With r2SCAN, harmonic, we obtain for MgAl$_{28}$O$_{42}$ in P3 a lowest optical phonon at Γ (negative if imaginary) by r2SCAN of 49 cm⁻¹, a highest phonon at Γ without the LO shift by r2SCAN of 870 cm⁻¹, a lowest phonon among the waves that double the cell (negative if imaginary) by r2SCAN of 24 cm⁻¹, a most imaginary phonon (negative, or 0 if there is none) by r2SCAN of 0 cm⁻¹, a top of the phonon spectrum by r2SCAN of 898 cm⁻¹ and a mean phonon frequency by r2SCAN of 491 cm⁻¹. Calculations on PdCd in P4/mmm with r2SCAN, harmonic yield a lowest optical phonon at Γ (negative if imaginary) by r2SCAN of 142 cm⁻¹, a highest phonon at Γ without the LO shift by r2SCAN of 176 cm⁻¹, a lowest phonon among the waves that double the cell (negative if imaginary) by r2SCAN of 46 cm⁻¹, a most imaginary phonon (negative, or 0 if there is none) by r2SCAN of 0 cm⁻¹, a top of the phonon spectrum by r2SCAN of 186 cm⁻¹ and a mean phonon frequency by r2SCAN of 119 cm⁻¹. With r2SCAN, harmonic, we obtain for SrZrGeO$_{5}$ in C2/c (element: Sr) a lowest optical phonon at Γ (negative if imaginary) by r2SCAN of 51 cm⁻¹, a highest phonon at Γ without the LO shift by r2SCAN of 856 cm⁻¹, a lowest phonon among the waves that double the cell (negative if imaginary) by r2SCAN of 35 cm⁻¹, a most imaginary phonon (negative, or 0 if there is none) by r2SCAN of 0 cm⁻¹, a top of the phonon spectrum by r2SCAN of 859 cm⁻¹ and a mean phonon frequency by r2SCAN of 353 cm⁻¹. Calculations on rock-salt CdS with r2SCAN+rVV10, harmonic yield a lowest optical phonon at Γ (negative if imaginary) by r2SCAN of 149 cm⁻¹, a highest phonon at Γ without the LO shift by r2SCAN of 149 cm⁻¹, a lowest phonon among the waves that double the cell (negative if imaginary) by r2SCAN of 58 cm⁻¹, a most imaginary phonon (negative, or 0 if there is none) by r2SCAN of 0 cm⁻¹, a top of the phonon spectrum by r2SCAN of 283 cm⁻¹ and a mean phonon frequency by r2SCAN of 147 cm⁻¹. When CdS (F-43m) is measured, the highest zone-centre phonon is 246 cm⁻¹ (film, 4.1 nm, 100 K, in situ resonant Raman). Calculations on Sc$_{12}$Co$_{7}$B$_{16}$ in P6/mmm with r2SCAN, harmonic yield a lowest optical phonon at Γ (negative if imaginary) by r2SCAN of -178 cm⁻¹, a highest phonon at Γ without the LO shift by r2SCAN of 776 cm⁻¹, a lowest phonon among the waves that double the cell (negative if imaginary) by r2SCAN of -178 cm⁻¹, a most imaginary phonon (negative, or 0 if there is none) by r2SCAN of -178 cm⁻¹ and a top of the phonon spectrum by r2SCAN of 776 cm⁻¹. With r2SCAN+rVV10, harmonic, we obtain for Tl$_{2}$PdAs$_{4}$Se$_{6}$S$_{2}$ in P$\bar{1}$ a lowest optical phonon at Γ (negative if imaginary) by r2SCAN of 27 cm⁻¹, a highest phonon at Γ without the LO shift by r2SCAN of 347 cm⁻¹, a lowest phonon among the waves that double the cell (negative if imaginary) by r2SCAN of 8 cm⁻¹, a most imaginary phonon (negative, or 0 if there is none) by r2SCAN of 0 cm⁻¹, a top of the phonon spectrum by r2SCAN of 356 cm⁻¹ and a mean phonon frequency by r2SCAN of 141 cm⁻¹. With r2SCAN+rVV10, harmonic, we obtain for Hf$_{3}$Sn in P4$_{2}$/n a lowest optical phonon at Γ (negative if imaginary) by r2SCAN of -39 cm⁻¹, a highest phonon at Γ without the LO shift by r2SCAN of 216 cm⁻¹, a lowest phonon among the waves that double the cell (negative if imaginary) by r2SCAN of -35 cm⁻¹, a most imaginary phonon (negative, or 0 if there is none) by r2SCAN of -39 cm⁻¹ and a top of the phonon spectrum by r2SCAN of 216 cm⁻¹.